Simulation summary

r²SCAN run on SrIr3Sn2 (P6/mmm) finished: dip position in the reflection spectrum = 680 nm, dip reflectivity R_dip = 57 %
r2SCAN+rVV10 run on La3PSe2 (C2/m) finished: average partial charge on lanthanum by Bader partitioning = 1.60 e, average partial charge on phosphorus by Bader partitioning = -1.90 e, average partial charge on selenium by Bader partitioning = -1.45 e
PBE0 run on rutile germania (P4_2/mnm), As-N pair (As_Ge–N_O) (remark: As_Ge–N_O(+4) has rearranged away from the named sites; As_Ge–N_O(+4) may not be converged) finished: pair binding energy (As_Ge^{1+} + N_O^{3+} -> (As_Ge-N_O)^{4+}, energy released on pairing) = -0.25 eV
HSE06 + SOC run on MoP2O8 (P2_12_12), hole-type charge carriers (remark: The holes are so heavy that they may hop rather than move in bands, which the calculation assumes) finished: Seebeck coefficient S at T = 900 K and doping concentration 1e+18 cm⁻³ = 825 μV K⁻¹, Seebeck coefficient S at T = 900 K and doping concentration 1e+19 cm⁻³ = 627 μV K⁻¹, Seebeck coefficient S at T = 900 K and doping concentration 1e+20 cm⁻³ = 429 μV K⁻¹, Seebeck coefficient S at T = 900 K and doping concentration 1e+21 cm⁻³ = 227 μV K⁻¹
r²SCAN run on Cs2IrOCl5 (Cmcm) finished: G = 7 GPa, elastic modulus (E) = 19 GPa
r2SCAN+rVV10 run on ZrSn2Cl8 (C2/m) finished: hole effective mass along the b axis = 1.1 m0, hole effective mass mh* at 7° from the (100) normal = 1.1 m0, hole band mass in a direction inclined at 7° to [001] = 2.3 m0
r2SCAN+U run on BaCo4Sb2O12 (I4/m), at T = 600 K finished: κL,a = 4.1 W m-1 K-1, lattice thermal conductivity along the b axis = 4.1 W m-1 K-1, lattice part of the thermal conductivity along c = 8.4 W m-1 K-1
r²SCAN run on ZrTi2Nb (P6/mmm) finished: net spin moment = 0.00 μB per atom
r2SCAN+U run on alpha-cobalt(II) pyrophosphate finished: average partial charge on cobalt by Bader partitioning = 1.50 e, average partial charge on phosphorus by Bader partitioning = 3.89 e, average partial charge on oxygen by Bader partitioning = -1.54 e
HSE run on BaCa2Br6 (P-31m) finished: formation enthalpy = -2.34 eV per atom
r2SCAN+rVV10 run on HfPSe (P4/nmm) finished: small-sphere absorption in water over the 400–700 nm range = 11 μm²/μm³, small-sphere absorption in water over the 700–1350 nm range = 8.6 μm²/μm³
r²SCAN run on MnGa4 (Im-3m) finished: maximum atomic magnetic moment μ_max = 1.90 μB, μ_0M_s = 0.00 T, Fermi-level spin polarization magnitude = 0.00 %, E(lowest non-FM order) − E(FM) = -148 meV per magnetic atom; vs observed: ordered moment 0.8 μB (cubic PtHg4 type, for Mn, 1.5 K, neutron powder diffraction)
r2SCAN+rVV10 run on amorphous Al69Ba17Hf14 oxide (remark: a learned potential made the glass) finished: density = 4.47 g/cc
r²SCAN run on SrMgRh (P-62m) finished: ρλ along the worst axis = 26.9 ×10⁻¹⁶ Ω m²
WC run on LaCuSi (P63/mmc), on the lattice of LaZnSi finished: N(E) within ~0.2 eV of EF = 0.769 states/eV per atom
r²SCAN run on HfZrO (P2_1/c) finished: bulk modulus K = 177 GPa
r²SCAN run on Hf5CoZn4 (P4/mmm) finished: cell volume per atom = 17.3 Å3/atom
r²SCAN run on Ni4RhGa5 (P4/mmm) finished: small-sphere absorption in water over the 400–700 nm range = 21 μm²/μm³, small-sphere absorption in water over the 700–1350 nm range = 8.6 μm²/μm³
r2SCAN+rVV10 run on Al2TeSe2 (I41md) finished: electron effective mass for density of states calculations = 1.1 m0, conduction band effective density of states Nc at 300 K = 2.9e+19 per cm³, E_CB2 − E_CB1 = 0.71 eV, hole effective mass mp* = 2.4 m0, density-of-states mass md* for holes = 6.7 m0, valence-band effective DOS at 300 K = 4.4e+20 per cm³
r²SCAN run on Zr2CdIn3 (Cmmm) finished: G = 53 GPa, elastic modulus (E) = 133 GPa
r²SCAN run on Sc2MgZn16 (R3m) finished: C11 = 172 GPa, C12 = 54.4 GPa, C13 = 53.3 GPa, C33 = 175 GPa, C44 = 51.6 GPa, C14 = -5.1 GPa
HSE run on Sr3Ca2Bi3 (P6_3/mcm) finished: calculated band-gap energy = 0.00 eV
r²SCAN run on La2PdSn2 (C2/m) finished: mean La Bader volume = 24.9 Å³, mean Pd Bader volume = 26.1 Å³, mean Sn Bader volume = 33.5 Å³
r2SCAN with HSE06 band edges run on Cu2ScGaO4 (P-3m1), Sc on Ga's site, in the growth that favours it most finished: defect formation energy at the valence band maximum (q = 0) = 0.01 eV